First-principles data

## MgTiIrGa (No. 216)
r²SCAN results
pressure coefficient of the highest-frequency mode: 2.8 cm-1/GPa
mode Grüneisen parameter γ of the highest optical phonon: 1.33
smallest Gruneisen parameter of phonon modes at 50 cm-1 and above: 1.33
K: 162 GPa

## AuCl (I41/amd)
r²SCAN+rVV10 results
pressure coefficient of the highest-frequency mode: 8.7 cm-1/GPa
mode Grüneisen parameter γ of the highest optical phonon: 0.60
smallest Gruneisen parameter of phonon modes at 50 cm-1 and above: -2.3
K: 23 GPa

## ErFe2B2 (No. 139)
r²SCAN results
pressure coefficient of the highest-frequency mode: 3.2 cm-1/GPa
mode Grüneisen parameter γ of the highest optical phonon: 0.92
K: 162 GPa

## beta-silicon nitride (No. 176)
r²SCAN results
pressure coefficient of the highest-frequency mode: 4.8 cm-1/GPa
mode Grüneisen parameter γ of the highest optical phonon: 1.15
smallest Gruneisen parameter of phonon modes at 50 cm-1 and above: -1.59
K: 255 GPa
observed: bulk modulus = 234 GPa (β)

## CuFe2InSe4 (No. 121)
r²SCAN results
pressure coefficient of the highest-frequency mode: 7.5 cm-1/GPa
mode Grüneisen parameter γ of the highest optical phonon: 2.03
smallest Gruneisen parameter of phonon modes at 50 cm-1 and above: -2.2
K: 61 GPa

## In2AlP3 (No. 119)
r²SCAN results
pressure coefficient of the highest-frequency mode: 5.4 cm-1/GPa
mode Grüneisen parameter γ of the highest optical phonon: 0.99
smallest Gruneisen parameter of phonon modes at 50 cm-1 and above: -1.0
K: 75 GPa

## TlYSe2 (R-3m)
r²SCAN+rVV10 results
pressure coefficient of the highest-frequency mode: 4.3 cm-1/GPa
mode Grüneisen parameter γ of the highest optical phonon: 0.97
smallest Gruneisen parameter of phonon modes at 50 cm-1 and above: 0.97
K: 46 GPa

## bismuth pentafluoride (No. 87)
r²SCAN+rVV10 results
pressure coefficient of the highest-frequency mode: 3.1 cm-1/GPa
mode Grüneisen parameter γ of the highest optical phonon: 0.11
smallest Gruneisen parameter of phonon modes at 50 cm-1 and above: -0.5
K: 22 GPa

## calcium scandium germanate (No. 230)
r²SCAN results
pressure coefficient of the highest-frequency mode: 4.8 cm-1/GPa
mode Grüneisen parameter γ of the highest optical phonon: 0.76
smallest Gruneisen parameter of phonon modes at 50 cm-1 and above: 0.45
K: 131 GPa

## LaPtSi2 (Cmcm)
r²SCAN results
pressure coefficient of the highest-frequency mode: 5.9 cm-1/GPa
mode Grüneisen parameter γ of the highest optical phonon: 1.98
smallest Gruneisen parameter of phonon modes at 50 cm-1 and above: 0.5
K: 124 GPa

## CaZn3O4 (No. 8)
r²SCAN results
pressure coefficient of the highest-frequency mode: 4.3 cm-1/GPa
mode Grüneisen parameter γ of the highest optical phonon: 0.96
smallest Gruneisen parameter of phonon modes at 50 cm-1 and above: -2.5
K: 123 GPa

## Nb2SnC MAX phase (P63/mmc)
r²SCAN results
pressure coefficient of the highest-frequency mode: 3.9 cm-1/GPa
mode Grüneisen parameter γ of the highest optical phonon: 1.07
smallest Gruneisen parameter of phonon modes at 50 cm-1 and above: 0.49
K: 170 GPa
observed: bulk modulus = 180 GPa (MAX phase)

## nickel ditelluride (No. 205)
r²SCAN results
pressure coefficient of the highest-frequency mode: 6.2 cm-1/GPa
mode Grüneisen parameter γ of the highest optical phonon: 1.75
smallest Gruneisen parameter of phonon modes at 50 cm-1 and above: -1.9
K: 50 GPa
observed: NiTe2 (P-3m1): bulk modulus = 53.3 GPa (synchrotron powder XRD at room temperature)

## Ba3GeO (No. 74)
r²SCAN+rVV10 results
pressure coefficient of the highest-frequency mode: 11.7 cm-1/GPa
mode Grüneisen parameter γ of the highest optical phonon: 1.59
smallest Gruneisen parameter of phonon modes at 50 cm-1 and above: -0.1
K: 43 GPa

## Cu2Al2Te3S (No. 5)
r²SCAN+rVV10 results
pressure coefficient of the highest-frequency mode: 10.0 cm-1/GPa
mode Grüneisen parameter γ of the highest optical phonon: 1.65
smallest Gruneisen parameter of phonon modes at 50 cm-1 and above: -1.1
K: 65 GPa